{"formula": "In4NSb3", "sg": "No. 23", "case": "at a pressure of 2 GPa", "xc": "r2SCAN meta-GGA", "remark": "doubtful: it relaxed to a cell whose proportions differ from the given one's by over 8%", "V/N [Å³ per atom]": 23.9}
{"formula": "SrCaAl", "sg": "No. 63", "xc": "r2SCAN meta-GGA", "V/N [Å³ per atom]": 38.2}
{"formula": "Pt3Ni", "sg": "P4/mmm", "case": "-0.8% uniaxial strain along [001]", "xc": "MS-B86bl", "V/N [Å³ per atom]": 13.9}
{"formula": "LiTiNiAl", "sg": "No. 216", "xc": "r2SCAN meta-GGA", "V/N [Å³ per atom]": 12.8}
{"formula": "ScHf2NbGe8", "sg": "No. 44", "xc": "r2SCAN meta-GGA", "V/N [Å³ per atom]": 17.6}
{"formula": "D019 Fe3Ga", "sg": "P63/mmc", "case": "-0.8% biaxial strain in the (10-10) plane", "measured": "unstrained Fe3Ga (Pm-3m): volume 12.45 Å³/atom (diffraction)", "xc": "r2SCAN meta-GGA", "V/N [Å³ per atom]": 12.1}
{"formula": "BeZnI2Br2", "sg": "C2", "xc": "r²SCAN+D3(BJ)", "V/N [Å³ per atom]": 33.0}
{"formula": "NbVMo6", "sg": "No. 38", "xc": "r2SCAN meta-GGA", "V/N [Å³ per atom]": 15.6}
{"formula": "Rb2BaOsO4", "sg": "No. 82", "xc": "r2SCAN meta-GGA", "V/N [Å³ per atom]": 19.0}
{"formula": "Tl2SrSe2", "sg": "R-3m", "xc": "r2SCAN meta-GGA", "V/N [Å³ per atom]": 32.6}
{"formula": "YHfAl6", "sg": "No. 187", "xc": "DFT (PBEsol)", "V/N [Å³ per atom]": 17.8}
{"formula": "Cd4SnSTe4", "sg": "No. 166", "xc": "PET-OMAD-S (machine-learned potential)", "V/N [Å³ per atom]": 26.1}
{"formula": "Hf2Co7", "sg": "No. 69", "xc": "r2SCAN meta-GGA", "V/N [Å³ per atom]": 12.8}
{"formula": "Sc3HfC2Se2", "sg": "P3m1", "xc": "r2SCAN meta-GGA", "V/N [Å³ per atom]": 16.2}
{"formula": "TiMnB4", "sg": "Pbam", "xc": "r2SCAN meta-GGA", "V/N [Å³ per atom]": 8.2}
{"formula": "TaS4", "sg": "C2/c", "xc": "r²SCAN+rVV10", "V/N [Å³ per atom]": 22.3}